AgCu2AsTe4 in Pmn21 was studied in MACE-MPA-0 (machine-learned potential), where its shear modulus (VRH average) equals 10.52 GPa, its Hill-averaged Young's modulus equals 29.03 GPa, its Hill-averaged Poisson ratio equals 0.380, its longitudinal sound velocity v_l (polycrystalline) equals 3.038 km s⁻¹, its v_t (polycrystal) equals 1.337 km s⁻¹ and its Debye temperature from elastic constants equals 146.4 K.

amorphous Sn41Zn34Ga25 oxide was studied in r²SCAN+rVV10 (remark: a learned potential made the glass), where its specific heat capacity in the harmonic approximation at 100 K equals 0.186 kJ/(kg K), its specific heat capacity in the harmonic approximation at 150 K equals 0.274 kJ/(kg K), its specific heat capacity in the harmonic approximation at 200 K equals 0.341 kJ/(kg K), its specific heat capacity in the harmonic approximation at 250 K equals 0.392 kJ/(kg K), its specific heat capacity in the harmonic approximation at 300 K equals 0.429 kJ/(kg K) and its specific heat capacity in the harmonic approximation at 400 K equals 0.476 kJ/(kg K).

Within DFT-r2SCAN, Dy2GeO5 in C2/c is found to have a Froehlich coupling parameter of the electron polaron of 2.07, an electron polaron binding energy of 128 meV, a conduction-band polaron mass of 0.66 m0 and a mean longitudinal optical phonon energy of 60 meV.

CuGa2RhS5 in P1 was studied in DFT-r2SCAN, where its volume per atom equals 19.4 A^3/atom.

Within DFT-r2SCAN, In3PtCa3Si2 in P-62m, hexagonal is found to have a ⟨q_Bader⟩(Ca) of 1.37 e, a ⟨q_Bader⟩(Pt) of -1.63 e, a ⟨q_Bader⟩(In) of 0.12 e and a ⟨q_Bader⟩(Si) of -1.41 e.

Sr3CaSn4O12 in Pm was studied in the study of doping limits (r²SCAN, against HSE06's band edges), where its upper limit of the Fermi level under n-type doping, measured down from the CBM equals -0.52 eV and its p-type Fermi-level pinning energy above the valence-band maximum equals 1.01 eV.

Within DFT-r2SCAN, BaCo2P2 in I4/mmm is found to have a volume per atom of 17.9 A^3/atom.

Within DFT-HSE06, ZnCdGe2As4 in I-4, tetragonal is found to have a computed VBM–CBM gap of 0.71 eV.

Within DFT-r2SCAN, Zr2YF11 in Ibam, orthorhombic is found to have an E_form of -4.16 eV atom⁻¹.

N vacancy in α-SrCN2 in Pnma (site 4c at 0.42 0.25 0.32) was studied in r²SCAN with HSE06 band edges, where its trap level E_t − E_v (1+/0) equals 3.58 eV, its trap depth E_c − E_t (1+/0) equals 1.26 eV, its trap level E_t − E_v (0/1-) equals 4.45 eV and its trap depth E_c − E_t (0/1-) equals 0.38 eV.

Within r²SCAN+U shifted to the HSE06 gap, Mn2Ag5F12 in C2/m, monoclinic is found to have a computed blueshift of the absorption onset from the bandgap of 0.31 eV, a direct-transition absorption onset at α = 10 × 10⁴ cm⁻¹ of 2.10 eV and a theoretical maximum power conversion efficiency of a 0.5 μm thick solar cell from direct absorption of 17.8 %.

Sn2PtRhSr in P4/nmm, tetragonal was studied in DFT-r2SCAN, where its energy width ΔE of the hyperbolic window equals 0.00 eV and its average interband ε₂ between 800 and 2500 nm equals 38.

I4_1/amd ScPO4(100) deposited on P6_3/mmc CuScO2(10-10) was studied in r²SCAN+rVV10 with HSE06 band edges, where its VBO (ScPO4 relative to CuScO2) equals -4.03 eV and its CBO (ScPO4 relative to CuScO2) equals -0.97 eV.

Fr3KBrCl3 in Amm2 was studied in r²SCAN+rVV10, where its optical transition energy (median) equals 10.69 eV.

Within HSE06+D3(BJ), Sb substituting for S (site 5 of 10) in Mo2NbTa2S10 in P1, triclinic (on 1 of 20 sublattice sites) is found to have a DOS near E_F (about ±0.4 eV) of 0.266 states/eV per atom.

Within DFT-PBE, Heusler SnMnPd2 is found to have a total magnetic moment per atom of 1.04 Bohr magnetons per atom. In the lab, it shows a saturation moment per atom of 1.058 μB (saturation magnetisation).

Within DFT-r2SCAN, Zn2PtLa in Cmcm, orthorhombic (remark: metallic, and in good metals electrons carry most of the heat) is found to have a K/G of 3.23, a longitudinal wave speed c_L of 3.34 km s⁻¹, a sound velocity v_T (shear mode) of 1.56 km s⁻¹, an average elastic wave velocity v_m of 1.76 km s⁻¹, a Debye temperature θ_D of 193 K and a lower limit of lattice thermal conductivity of 0.49 W m⁻¹ K⁻¹.

Within DFT-r2SCAN, Ga2Sc3N5 in I-4m2, tetragonal (ε_biax = -1.2% in the (001) plane) is found to have a volume per atom of 13.1 A^3/atom.

Within r²SCAN+rVV10, C22H10F6 in P2_1/c, monoclinic is found to have an average QTAIM atomic volume of C of 9.7 Å3, an average QTAIM atomic volume of H of 6.5 Å3 and an average QTAIM atomic volume of F of 15.9 Å3.

Within r²SCAN+rVV10 shifted to the HSE06 gap, Ga2EuI6 in R3, rhombohedral is found to have a n_o(589 nm) of 2.07 and an index of refraction along c at a wavelength of 589 nm of 2.00.

Within SevenNet-l3i5 (machine-learned potential), MoCoGe in Pnma is found to have a shear modulus (VRH average) of 55.18 GPa, a Hill-averaged Young's modulus of 152.1 GPa, a Hill-averaged Poisson ratio of 0.378, a longitudinal sound velocity v_l (polycrystalline) of 5.497 km s⁻¹, a v_t (polycrystal) of 2.432 km s⁻¹ and a Debye temperature from elastic constants of 343.2 K.

FeTiGe in P-62m, hexagonal (double counting: fixed, bands: r2scan, kelvin: 600) was studied in r²SCAN+DMFT at 600 K with a fixed double counting, paramagnetic, where its energy gap from paramagnetic DMFT equals 0.0 eV, its max. long-lived local moment m_z (DMFT, PM phase) equals 0.93 Bohr magnetons and its largest unscreened (instantaneous) local moment along one axis within DMFT equals 1.91 Bohr magnetons.

GaInMo4C2 in P-6m2, hexagonal was studied in DFT-r2SCAN, where its interband contribution to ε_2 at 0.5 eV equals 52, its interband contribution to ε_2 at 0.75 eV equals 46, its interband contribution to ε_2 at 1 eV equals 33, its interband contribution to ε_2 at 1.25 eV equals 26, its interband contribution to ε_2 at 1.5 eV equals 23 and its interband contribution to ε_2 at 2 eV equals 13.

Within r²SCAN shifted to the HSE06 gap, Al4GeO8 in C2/m, monoclinic is found to have a long-wavelength refractive index of 1.70, an ion-clamped dielectric constant of 2.88, a n at 589 nm of 1.71, a Δn (long-wavelength limit) of 0.032, a Δn at 589 nm of 0.032 and a V_d of 74.